Computed values

[PBEsol] Ba6Bi3Se2 (I4/mmm, #139): volume = 44.7 Å³/atom
[r2SCAN] HfGeO4 (hafnium germanate) (I4_1/a, #88): volume = 10.3 Å³/atom [lab value: volume = 10.34 Å³/atom (diffraction)]
[HSE06+D3] ScAlNb2Te6 (P-3m1, #164): volume = 26.6 Å³/atom
[HSE06] AuAg4In (Cmmm): volume = 18.3 Å³/atom
[r2SCAN+rVV10] Rb4CdCl6 (R-3c, #167): volume = 30.9 Å³/atom [lab value: volume = 31.61 Å³/atom (diffraction)]
[PBEsol] ordered Ti2As0.5Sb0.5Bi (P2/m, #10): volume = 20.8 Å³/atom
[vdW-DF3-opt1] α-N (Pa-3), at 4.5 GPa: volume = 14.0 Å³/atom
[r2SCAN+rVV10] SrLa2SnN (P4/mmm, #123): volume = 26.8 Å³/atom
[optB88-vdW+U] spinel nickel orthogermanate, under 16 GPa: volume = 9.4 Å³/atom
[r2SCAN+rVV10] In3Rh4Sb3Te6 (R3, #146): volume = 25.7 Å³/atom
[r2SCAN] YNbO2(TeO3)2 (Cmce): volume = 14.0 Å³/atom
[r2SCAN+rVV10] C12H22Br2MgN10O6 (P-1): volume = 10.2 Å³/atom
[r2SCAN] K3Hg3(SO3)2Br5 (Pnma, #62): volume = 23.4 Å³/atom
[PET-OMat-S (machine-learned potential)] Ta4Cr3 (P6/mmm, #191), +2.4% uniaxial strain parallel to [0001]: volume = 15.7 Å³/atom
[r2SCAN] Ni3As2 (Ibam): volume = 13.2 Å³/atom
[SCAN] rhombohedral B4C (R-3m): volume = 7.3 Å³/atom